orthorhombic RbH₃Se₂O₆ [P2₁2₁2₁]; hybrid DFT (HSE06); cell volume per atom: 15 Å³/atom [measured: volume = 13.74 Å³/atom (diffraction)]
Y2Ni3PtGa4 [P-4m2]; DFT (r2SCAN); Y 4d projected DOS at the Fermi level (states/eV per Y atom): 0.76; Ni 3d projected DOS at the Fermi level (states/eV per Ni atom): 0.55; Pt 5d projected DOS at the Fermi level (states/eV per Pt atom): 0.22; Ga 4s projected DOS at the Fermi level (states/eV per Ga atom): 0.035; Ga 4p projected DOS at the Fermi level (states/eV per Ga atom): 0.49
Ba4Zr3TiO12 [I4mm], electrons; HSE06 with spin–orbit coupling; max. power factor/τ (T = 300 K): 15 ×10¹⁰ W/(m K² s); max. power factor/τ (T = 600 K): 44 ×10¹⁰ W/(m K² s); max. power factor/τ (T = 900 K): 69 ×10¹⁰ W/(m K² s)
tetragonal Ga₈FeLu₂ [P4/mmm]; r2SCAN with spin–orbit coupling; magnetic anisotropy constant K: -0.37 MJ/m³; MCA energy: -0.43 meV per magnetic atom
hexagonal In₂Au₃Ca [P6/mmm]; DFT (r2SCAN); principal EFG component Vzz at the Ca site: 0.79 ×10²¹ V/m²; Ca quadrupolar asymmetry parameter ηQ: 0.00; absolute value of the nuclear quadrupole coupling constant of calcium: 0.777 MHz; max. NQR freq. (Ca): 0.166 MHz; principal EFG component Vzz at the In site: -9.68 ×10²¹ V/m²; In quadrupolar asymmetry parameter ηQ: 0.00
cubic ordered Hg₀.₂₅Zn₀.₇₅S [P4̄3m]; hybrid DFT (HSE06); computed band gap: 2.4 eV
monoclinic V₄Mn₃CaO₁₂ [C2/m]; r2SCAN+U; mean atoms-in-molecules (AIM) charge on Ca: 1.62 e; mean atoms-in-molecules (AIM) charge on Mn: 1.74 e; mean atoms-in-molecules (AIM) charge on V: 2.08 e; mean atoms-in-molecules (AIM) charge on O: -1.26 e
monoclinic BaSn₂O₄H₂ [P2₁/m]; r2SCAN+rVV10; shear modulus: 13.2 GPa; Young's modulus E: 34.9 GPa; Poisson's ratio ν: 0.32; density ρ: 4.99 g/cm3; incompressibility K: 29.8 GPa; elastic anisotropy index Aᵁ: 4.9
rhombohedral MgY₂GeO₆ [R3̄]; DFT (r2SCAN); energy offset between the first and second valence bands: 0.20 eV
kesterite CZTSe [I4̄], at a pressure of 6 GPa; DFT-PBEsol; lowest zone-centre optic mode frequency (negative when imaginary): 44.89 cm⁻¹; average κL at 300 K: 5.519 W m-1 K-1; in-plane (⊥ c) lattice thermal conductivity at 300 K: 5.548 W m-1 K-1; κL along the c axis at 300 K: 5.458 W m-1 K-1; mean κ_lat of the monoisotopic crystal at T = 300 K: 5.620 W m-1 K-1 [measured: Cu2ZnSnSe4 (I-4): thermal conductivity = 3.75 W/(m K) (at slightly above 300 K, on a pressed powder); Cu2ZnSnSe4 (I-4) at ambient pressure: thermal conductivity = 3.2 W/(m K)]
hexagonal In₂AuIrLi₄ [P6̄m2]; DFT (r2SCAN); formation energy per atom: -0.3 eV atom⁻¹
cubic ordered In₀.₂₅Al₀.₇₅As (110) surface [P4̄3m], top layer As, then 2 Al, from the bulk band edges; DFT (r2SCAN); surface EA: 3.7 eV
rhombohedral Sb₂S₂Se [R3̄m]; DFT (LDA) (remark: doubtful: it relaxed to a cell whose proportions differ from the given one's by over 8%); lowest zone-centre optic mode frequency (negative when imaginary): 63.97 cm⁻¹
orthorhombic PtPdNb [Imm2]; DFT (r2SCAN); absorptive part of the interband relative permittivity at 0.5 eV: 33; absorptive part of the interband relative permittivity at 0.75 eV: 26; absorptive part of the interband relative permittivity at 1 eV: 24; absorptive part of the interband relative permittivity at 1.25 eV: 25; absorptive part of the interband relative permittivity at 1.5 eV: 22; absorptive part of the interband relative permittivity at 2 eV: 22
orthorhombic BiTl₂Cs [Pmmn]; r2SCAN+rVV10; computed fundamental gap including spin–orbit effects: 0.00 eV
monoclinic Rb₄H₂IBr [P2/m]; hybrid DFT (HSE06); computed band gap: 4.3 eV